We ran BEEF-vdW on TaNi$_4$ in R$\bar{3}$m, #166 and found that its cell volume per atom is 13 A^3/atom. When Y$_4$BiAs$_2$ in Cmcm, #63 is calculated with r2SCAN+rVV10, the cell volume per atom is 28 A^3/atom. When Mg$_{11}$Cu$_2$Sb$_8$ in P$\bar{1}$, #2 is calculated with r2SCAN meta-GGA, the cell volume per atom is 27 A^3/atom. We ran r2SCAN meta-GGA on ScHf$_3$N$_5$ in P2$_1$/m, #11 and found that its cell volume per atom is 13 A^3/atom. We ran SevenNet-0+D3(BJ) (machine-learned potential) on C2F6Hg2O6S2 in P-1 and found that its cell volume per atom is 15 A^3/atom. When it is measured, the volume is 15.53 Å³/atom (diffraction). When MgAs$_2$I$_8$ in P$\bar{1}$, #2 is calculated with r2SCAN+rVV10, the cell volume per atom is 37 A^3/atom. We ran r2SCAN meta-GGA on ZnRh2Se4 in Fd-3m and found that its cell volume per atom is 20 A^3/atom. When LaFBr$_2$ in P6$_3$/mmc, #194 (+0.75% axial strain in the [11$\bar{2}$0] direction) is calculated with HSE06+D3 (remark: doubtful: the cell may not be fully relaxed), the cell volume per atom is 27 A^3/atom. When NbRh in P4/mmm, #123 is calculated with HISS, the cell volume per atom is 15 A^3/atom. Measurements on it find a volume of 15.38 Å³/atom (diffraction). We ran r2SCANh on ScInMoO$_6$ in Pbcn, #60 and found that its cell volume per atom is 12 A^3/atom. We ran revPBE0+SOC on NaSc2BiO6 in R3 and found that its cell volume per atom is 13 A^3/atom. When Pt$_4$Si$_3$Ge in Pm, #6 (-1% axial strain in the [001] direction) is calculated with r2SCAN+rVV10, the cell volume per atom is 15 A^3/atom. We ran DFT (PBEsol) on Ga6PAs5 in R3 and found that its cell volume per atom is 22 A^3/atom. We ran r2SCAN meta-GGA on ZrTa$_4$ in I4/m, #87 and found that its cell volume per atom is 19 A^3/atom. When Ba$_2$SrPd$_2$ in R$\bar{3}$, #148 is calculated with r2SCAN meta-GGA, the cell volume per atom is 34 A^3/atom. We ran r2SCAN meta-GGA on perovskite-type RbNbO3 in Amm2 and found that its cell volume per atom is 14 A^3/atom. Experimentally, RbNbO3 (Amm2) has a volume of 13.63 Å³/atom (300 K, diffraction). We ran r2SCAN meta-GGA on Ni$_2$InGa in P6$_3$/mmc, #194 and found that its cell volume per atom is 14 A^3/atom. We ran r2SCAN meta-GGA on VNi$_3$Pd$_{12}$ in P4/mmm, #123 and found that its cell volume per atom is 14 A^3/atom. When Ti$_3$MoNi$_2$ in P4/mmm, #123 is calculated with DFT (PBEsol), the cell volume per atom is 14 A^3/atom. We ran BEEF-vdW on Ta2NbN3 in Cm and found that its cell volume per atom is 11 A^3/atom. When VP$_4$ in C2/m, #12 is calculated with r2SCAN meta-GGA, the cell volume per atom is 16 A^3/atom. When cubic Laves phase HfFe$_2$ is calculated with r2SCAN meta-GGA, the cell volume per atom is 14 A^3/atom. When NaPtPS4 in I4/mcm is calculated with r2SCAN meta-GGA, the cell volume per atom is 24 A^3/atom. We ran revPBE+D3 on zincochromite (ZnCr$_2$O$_4$) and found that its cell volume per atom is 10 A^3/atom. In experiments on ZnCr2O4 (Fd-3m), the volume is 10.32 Å³/atom (298 K, diffraction). We ran DFT (PBEsol) on LiInSSe in I2$_1$2$_1$2$_1$, #24 (-3% axial strain in the [100] direction) and found that its cell volume per atom is 24 A^3/atom. When Ti$_6$Sn$_2$Si in P$\bar{6}$2m, #189 is calculated with r2SCAN meta-GGA, the cell volume per atom is 18 A^3/atom. When Ba3V4O13 in C2/c is calculated with HSE06+D3, the cell volume per atom is 16 A^3/atom. Experimentally, it has a volume of 16.68 Å³/atom (diffraction). We ran PET-OMat-S (machine-learned potential) on In4BPAs4 in Imm2 and found that its cell volume per atom is 25 A^3/atom. When TaWTi$_2$Si$_4$ in Pmm2, #25 is calculated with SevenNet-l3i5 (machine-learned potential), the cell volume per atom is 15 A^3/atom. When BaLaZn2Ga2 in P-3m1 is calculated with HSE03, the cell volume per atom is 26 A^3/atom. When MgZnAl in Imma, #74 is calculated with r2SCAN+SOC, the cell volume per atom is 17 A^3/atom. When C8H6ClN3O2S4 in P-1 is calculated with r2SCAN+rVV10, the cell volume per atom is 13 A^3/atom. In the lab, it shows a volume of 13.89 Å³/atom (293 K, diffraction).